Simulation summary

* Ba2CaPbF8 (space group I4/mmm): HSE06 hybrid DFT calculated E_gap 6.2 eV
* Cs2SnHgBr6 (space group R-3), +2.4% biaxial strain in the (0001) plane: HSE06 hybrid DFT calculated E_gap 0.9 eV
* monoclinic BiTe2 (space group C2/m, No. 12): HSE06+D3(BJ) calculated E_gap 0.7 eV
* hexagonal perovskite Ba5Ta4O15, under biaxial strain of +1% in the (0001) plane: DFT (PBEsol) calculated E_gap 3.0 eV; vs experimental value: unstrained Ba5Ta4O15 (P-3m1): band gap = 3.98 eV (powder, UV-vis diffuse reflectance)
* open-framework silicon (Si24), +0.8% strain applied along the [001] axis: GLLB-SC calculated E_gap 0.9 eV; vs experimental value: unstrained Si (Cmcm): band gap = 1.29 eV (powder, optical absorption edge)
* rhombohedral AlB4N4P (space group R3m, No. 160), [11-20], [1-100] shear strain component = +1.2%: HSE06 hybrid DFT (remark: doubtful) calculated E_gap 0.4 eV
* triclinic C10H8MnN6O4S2 (space group P-1, No. 2): HSE06 hybrid DFT calculated E_gap 2.0 eV
* Cs4AuSe (space group I41/amd): r2SCAN meta-GGA calculated E_gap 0.0 eV
* monoclinic La4CICl4 (space group C2/m, No. 12): HSE06 hybrid DFT calculated E_gap 0.0 eV
* tetragonal Li2InBr3 (space group P-4m2, No. 115): HSE06 hybrid DFT calculated E_gap 3.6 eV
* monoclinic La2FeAl (space group Cm, No. 8): r2SCAN meta-GGA calculated E_gap 0.0 eV
* RuPt4NiSi4 (space group Amm2), on the lattice of RuPt4NiGe4: HSE12s calculated E_gap 0.0 eV